With DFT-r2SCAN, we obtain for BaSr2TiO5 (Immm) a 50 K vibrational entropy of 18.0 J/(mol K), a 100 K vibrational entropy of 63.0 J/(mol K), a 200 K vibrational entropy of 151.2 J/(mol K), a 298 K vibrational entropy of 221.4 J/(mol K), a 600 K vibrational entropy of 364.5 J/(mol K) and a 1000 K vibrational entropy of 475.2 J/(mol K).
With DFT-r2SCAN, we obtain for titanium diantimonide (TiSb2) (C2/m) a distance to the convex hull of 64 meV atom⁻¹, a cohesion energy of 3.61 eV per atom, a D(EF) of 0.73 per eV per atom, an unrenormalized Sommerfeld coefficient γ0 of 5.13 mJ/(mol K²), a crystal density of 7.06 g/cc and a spin-orbit-corrected formation energy per atom of -0.352 eV per atom.
With DFT-r2SCAN, we obtain for intermetallic Y2CoSn2 (C2/m) a distance to the convex hull of 62 meV atom⁻¹, a cohesion energy of 4.52 eV per atom, a D(EF) of 0.42 per eV per atom, an unrenormalized Sommerfeld coefficient γ0 of 4.90 mJ/(mol K²), a crystal density of 6.71 g/cc and a spin-orbit-corrected formation energy per atom of -0.622 eV per atom.
With DFT-r2SCAN, we obtain for intermetallic Ag2Au8Bi (C2/m) a distance to the convex hull of 73 meV atom⁻¹, a cohesion energy of 3.19 eV per atom, a D(EF) of 0.26 per eV per atom, an unrenormalized Sommerfeld coefficient γ0 of 6.8 mJ/(mol K²), a crystal density of 15.58 g/cc and a spin-orbit-corrected formation energy per atom of 0.046 eV per atom.
With DFT-PBEsol, we obtain for intermetallic Pt4Al3Sn5 (P-43m) an average linear CTE at room temperature of 10.39 ppm/K, a mode-averaged Grüneisen parameter at room temperature of 1.912, an isobaric heat capacity at room temperature of 292.7 J/(mol K) and a 298.15 K entropy of 442.4 J/(mol K).
Calculations on intermetallic AgAuZn4 (F-43m) with DFT-r2SCAN yield a distance to the convex hull of 45 meV atom⁻¹, a cohesion energy of 2.12 eV per atom, a D(EF) of 0.16 per eV per atom, an unrenormalized Sommerfeld coefficient γ0 of 2.22 mJ/(mol K²), a crystal density of 10.54 g/cc and a spin-orbit-corrected formation energy per atom of -0.094 eV per atom.
With DFT-r2SCAN, we obtain for intermetallic Sc2PdCu (P4/mmm) a distance to the convex hull of 2 meV atom⁻¹, a cohesion energy of 4.60 eV per atom, a D(EF) of 0.69 per eV per atom, an unrenormalized Sommerfeld coefficient γ0 of 6.48 mJ/(mol K²) and a crystal density of 6.20 g/cc.
Calculations on Sc2Au8Ga (Immm) with DFT-r2SCAN yield a distance to the convex hull of 63 meV atom⁻¹, a cohesion energy of 3.97 eV per atom, a D(EF) of 0.27 per eV per atom, an unrenormalized Sommerfeld coefficient γ0 of 7.0 mJ/(mol K²), a crystal density of 14.45 g/cc and a spin-orbit-corrected formation energy per atom of -0.506 eV per atom.
Calculations on nickel iron germanide (Ni2FeGe) (P21/m) with DFT-r2SCAN yield a distance to the convex hull of 67 meV atom⁻¹, a cohesion energy of 4.60 eV per atom, a D(EF) of 0.61 per eV per atom, an unrenormalized Sommerfeld coefficient γ0 of 5.80 mJ/(mol K²) and a crystal density of 8.86 g/cc.
Calculations on strontium cobalt ruthenium silicide (SrCoRuSi2) (I-4m2) with DFT-r2SCAN yield a distance to the convex hull of 19 meV atom⁻¹, a cohesion energy of 5.02 eV per atom, a D(EF) of 0.44 per eV per atom, an unrenormalized Sommerfeld coefficient γ0 of 5.20 mJ/(mol K²) and a crystal density of 5.78 g/cc.
When PdSe2 (distorted pyrite-type orthorhombic, Pbca) is measured, the density is 6.77 g/cm³. With r2SCAN+rVV10, we obtain for palladium diselenide (PdSe2) (Cmce) a distance to the convex hull of 26 meV atom⁻¹, a cohesion energy of 3.58 eV per atom, a D(EF) of 0.30 per eV per atom, an unrenormalized Sommerfeld coefficient γ0 of 2.13 mJ/(mol K²) and a crystal density of 6.93 g/cc.
With PBEsol+DMFT, we obtain for hafnium cobalt germanide (HfCoGe) (P4/nmm) a Sommerfeld constant of 8.190 mJ/(mol K²).
Calculations on intermetallic ThRuGa2 (P21/m) with DFT-r2SCAN yield a distance to the convex hull of 13 meV atom⁻¹, a cohesion energy of 5.11 eV per atom, a D(EF) of 0.41 per eV per atom, an unrenormalized Sommerfeld coefficient γ0 of 3.84 mJ/(mol K²), a crystal density of 10.21 g/cc and a spin-orbit-corrected formation energy per atom of -0.627 eV per atom.
With DFT-PBEsol, we obtain for BaYAgTe3 (Cmcm) a frequency of the lowest Γ-point optical mode (negative values denote imaginary frequencies) of 32.78 cm^-1, an average linear CTE at room temperature of 16.76 ppm/K, a mode-averaged Grüneisen parameter at room temperature of 1.518, an isobaric heat capacity at room temperature of 150.00 J/(mol K) and a 298.15 K entropy of 282.00 J/(mol K).
Calculations on strontium palladium silicide (SrPd2Si2) (I4/mmm) with PBEsol+DMFT yield a Sommerfeld constant of 6.495 mJ/(mol K²).
Calculations on intermetallic RuRhCo6 (Pmm2) with PBEsol+DMFT yield a Sommerfeld constant of 96.24 mJ/(mol K²).
With PBEsol+DMFT, we obtain for a 2D sheet of palladium bromide (PdBr3) (C2/m) (2 ML) a Sommerfeld constant of 3.700 mJ/(mol K²).
Calculations on intermetallic Ni2TaSn (P63/mmc) with DFT-r2SCAN yield a distance to the convex hull of 56 meV atom⁻¹, a cohesion energy of 5.35 eV per atom, a D(EF) of 0.60 per eV per atom, an unrenormalized Sommerfeld coefficient γ0 of 5.60 mJ/(mol K²), a crystal density of 11.75 g/cc and a spin-orbit-corrected formation energy per atom of -0.214 eV per atom.
Calculations on iron silicide (Fe6Si5) (C2/m) with DFT-r2SCAN yield a distance to the convex hull of 77 meV atom⁻¹, a cohesion energy of 4.85 eV per atom, a D(EF) of 0.47 per eV per atom, an unrenormalized Sommerfeld coefficient γ0 of 12.2 mJ/(mol K²) and a crystal density of 6.16 g/cc.
Calculations on Hf2Zr4C3P3 (C2/c) with DFT-r2SCAN yield a distance to the convex hull of 68 meV atom⁻¹, a cohesion energy of 6.95 eV per atom, a D(EF) of 0.41 per eV per atom, an unrenormalized Sommerfeld coefficient γ0 of 11.5 mJ/(mol K²), a crystal density of 7.54 g/cc and a spin-orbit-corrected formation energy per atom of -1.239 eV per atom.
Calculations on ordered Zr0.5Ti0.5Co (Fm-3m) (-1.6% (111) biaxial strain) with PBEsol+DMFT yield a Sommerfeld constant of 10.106 mJ/(mol K²).
With DFT-r2SCAN, we obtain for VPd9In2 (P4/mmm) a distance to the convex hull of 8 meV atom⁻¹, a cohesion energy of 4.29 eV per atom, a D(EF) of 0.63 per eV per atom, an unrenormalized Sommerfeld coefficient γ0 of 17.8 mJ/(mol K²) and a crystal density of 11.08 g/cc.
As measured, GaN (P63mc) has a linear thermal expansion coefficient of 5.6 10⁻⁶/K (single crystal, substrate) and a standard entropy of 36.4 J/(mol K) (at 298 K, by low-temperature heat-capacity calorimetry). As measured, GaN (wurtzite, P63mc) has a heat capacity of 35.3 J/(mol K) (300 K). With DFT-r2SCAN, we obtain for rock-salt GaN (Fm-3m) an average linear CTE at room temperature of 11.66 ppm/K, a mode-averaged Grüneisen parameter at room temperature of 2.458, an isobaric heat capacity at room temperature of 40.48 J/(mol K) and a 298.15 K entropy of 38.36 J/(mol K).
With DFT-r2SCAN, we obtain for Mn3Pt12Zn (P4/mmm) a distance to the convex hull of 0.0 meV atom⁻¹, a cohesion energy of 5.44 eV per atom, a D(EF) of 0.75 per eV per atom, an unrenormalized Sommerfeld coefficient γ0 of 28.2 mJ/(mol K²), a crystal density of 17.92 g/cc and a spin-orbit-corrected formation energy per atom of -0.457 eV per atom.
Calculations on PrRuSi2 (P21/m) with DFT-r2SCAN yield a constant-volume heat capacity at 50 K of 19.2 J/(mol K), a constant-volume heat capacity at 100 K of 48.8 J/(mol K), a constant-volume heat capacity at 200 K of 78.8 J/(mol K), a constant-volume heat capacity at 298 K of 89.2 J/(mol K), a constant-volume heat capacity at 600 K of 96.8 J/(mol K) and a constant-volume heat capacity at 1000 K of 98.8 J/(mol K).
Experimentally, V2C (phase not stated) has a standard entropy of 59.83 J/(mol K) (298 K). With r2SCAN, harmonic, we obtain for divanadium carbide (V2C) (P-3m1) an upper bound over lower bound of the lowest forbidden phonon frequency range (DFT-r2SCAN, 1 if there is none) of 1.58, a r2SCAN ZPE of 75.4 meV atom⁻¹ and a vibrational entropy S_vib at 298 K (r2SCAN) of 46.5 J/(mol K).
In experiments on K2CO3 (P21/c), the heat capacity is 114.4 J/(mol K) (298.15 K, evaluated compilation). With DFT-r2SCAN, we obtain for gamma-potassium carbonate (K2CO3) a constant-volume heat capacity at 50 K of 35.4 J/(mol K), a constant-volume heat capacity at 100 K of 72.0 J/(mol K), a constant-volume heat capacity at 200 K of 94.8 J/(mol K), a constant-volume heat capacity at 298 K of 107.4 J/(mol K), a constant-volume heat capacity at 600 K of 129.6 J/(mol K) and a constant-volume heat capacity at 1000 K of 140.4 J/(mol K).
With r2SCAN+rVV10, we obtain for strontium yttrium sulfide (Sr3YS4) (Cmmm) a distance to the convex hull of 36 meV atom⁻¹, a cohesion energy of 5.22 eV per atom, a D(EF) of 0.23 per eV per atom, an unrenormalized Sommerfeld coefficient γ0 of 4.40 mJ/(mol K²) and a crystal density of 3.96 g/cc.
With DFT-r2SCAN, we obtain for intermetallic Sc4PtGa3 (P4/mmm) a distance to the convex hull of 47 meV atom⁻¹, a cohesion energy of 4.60 eV per atom, a D(EF) of 0.36 per eV per atom, an unrenormalized Sommerfeld coefficient γ0 of 6.72 mJ/(mol K²), a crystal density of 6.58 g/cc and a spin-orbit-corrected formation energy per atom of -0.808 eV per atom.
Calculations on RuCl2F5 (P-1) with r2SCAN+rVV10 yield a distance to the convex hull of 54 meV atom⁻¹, a cohesion energy of 3.17 eV per atom, a D(EF) of 0.32 per eV per atom, an unrenormalized Sommerfeld coefficient γ0 of 5.92 mJ/(mol K²) and a crystal density of 3.21 g/cc.
With PBEsol+DMFT, we obtain for nickel silver tin antimonide (Ni2Ag2SnSb) (P4mm) (using the Ag2Au2SnSb cell parameters) a Sommerfeld constant of 14.682 mJ/(mol K²).
Calculations on palladium boride (Pd6B) (Fddd) with DFT-r2SCAN yield a distance to the convex hull of 0.0 meV atom⁻¹, a cohesion energy of 4.60 eV per atom, a D(EF) of 0.53 per eV per atom, an unrenormalized Sommerfeld coefficient γ0 of 8.68 mJ/(mol K²) and a crystal density of 11 g/cc.